Computed values

alpha-ZnP2 in P4_32_12, #96 by r2SCAN → low-frequency dielectric constant 9.9; vs measured: ZnP2 (P21/c): static permittivity 9.1 (along a)
LaAu5In in P4/nmm, #129 by r2SCAN → imaginary dielectric function ε2 (interband only) at 3 eV 12, imaginary dielectric function ε2 (interband only) at 5 eV 6.2
SrZnGaAl2 in I4mm, #107 by r2SCAN → modulus of rigidity (G) 54.1 GPa, Young modulus 127 GPa, Poisson's ratio 0.17, density ρ 4.49 g/cm3, modulus of hydrostatic compression 63.9 GPa, universal anisotropy index A^U 0.10
CoAl2Se4 in R-3m, #166 by r2SCAN+rVV10 → E(VB) − E(VB−1) in the spin channel of the valence-band maximum 0.33 eV